ZrTiAs2 (P63mc)
functional: GGA-PBEsol
c33: 215.7 GPa
c44: 123.3 GPa
Voigt-Reuss-Hill Poisson ratio ν_VRH: 0.260
polycrystalline longitudinal sound velocity: 5.896 km s⁻¹
transverse wave speed cT in a polycrystalline solid: 3.356 km s⁻¹
Debye temperature from elastic wave velocities: 421.4 K

Ti₂AlN MAX phase
functional: AM05
c33: 304 GPa
c44: 135 GPa
c66: 130 GPa

MgSc₂SiO₆ (R3̄)
functional: r²SCAN
c33: 267.6 GPa
c44: 85.07 GPa
Voigt-Reuss-Hill Poisson ratio ν_VRH: 0.242
polycrystalline longitudinal sound velocity: 8.481 km s⁻¹
transverse wave speed cT in a polycrystalline solid: 4.945 km s⁻¹
Debye temperature from elastic wave velocities: 762.1 K

ilmenite MgSnO₃
functional: GGA-PBEsol
c33: 228.9 GPa
c44: 72.22 GPa
Voigt-Reuss-Hill Poisson ratio ν_VRH: 0.280
polycrystalline longitudinal sound velocity: 6.782 km s⁻¹
transverse wave speed cT in a polycrystalline solid: 3.751 km s⁻¹
Debye temperature from elastic wave velocities: 553.8 K

CdZn₃O₄ (R3̄m)
functional: GGA-PBEsol
c33: 278.3 GPa
c44: 58.09 GPa
Voigt-Reuss-Hill Poisson ratio ν_VRH: 0.345
polycrystalline longitudinal sound velocity: 5.892 km s⁻¹
transverse wave speed cT in a polycrystalline solid: 2.864 km s⁻¹
Debye temperature from elastic wave velocities: 437.1 K

CaZnGa₃ (I4̄m2)
functional: GGA-PBEsol
c33: 147.2 GPa
c44: 43.42 GPa
Voigt-Reuss-Hill Poisson ratio ν_VRH: 0.245
polycrystalline longitudinal sound velocity: 4.553 km s⁻¹
transverse wave speed cT in a polycrystalline solid: 2.647 km s⁻¹
Debye temperature from elastic wave velocities: 329.2 K

BaMnP₂S₈ (P3̄)
functional: GGA-PBEsol
c33: 50.73 GPa
c44: 27.51 GPa
largest atomic spin magnetic moment: 2.492 Bohr magnetons
Voigt-Reuss-Hill Poisson ratio ν_VRH: 0.185
polycrystalline longitudinal sound velocity: 4.644 km s⁻¹
transverse wave speed cT in a polycrystalline solid: 2.886 km s⁻¹

CaWO₄ (I4₁/a)
functional: PBE0
c33: 124 GPa
c44: 31.0 GPa
c66: 39.0 GPa
experiment: C33 = 128 GPa (single crystal, 293 K), C44 = 35.6 GPa (4.2 K, ultrasound velocities), C66 = 44.9 GPa (single crystal, 293 K)

BaCaZn (P4/mmm)
functional: GGA-PBEsol
c33: 29.48 GPa
c44: 13.24 GPa
polarization-averaged intraband plasma energy: 3.730 eV
in-plane Drude plasma frequency: 4.013 eV
c-axis Drude plasma frequency: 3.087 eV
orientationally averaged ρλ figure of merit: 17.15 10⁻¹⁶ Ω m²

FeV2O4 (Fd-3m)
functional: rev-vdW-DF2
c33: 234 GPa
c44: 51.8 GPa
c66: 51.8 GPa

PdPtSi (P4/nmm)
functional: r²SCAN
c33: 356.7 GPa
c44: 38.23 GPa
Voigt-Reuss-Hill Poisson ratio ν_VRH: 0.357
polycrystalline longitudinal sound velocity: 4.681 km s⁻¹
transverse wave speed cT in a polycrystalline solid: 2.207 km s⁻¹
Debye temperature from elastic wave velocities: 299.5 K

Ti4S3Se3Te2 (P3m1)
functional: rVV10
c33: 43.40 GPa
c44: 6.61 GPa
Voigt-Reuss-Hill Poisson ratio ν_VRH: 0.293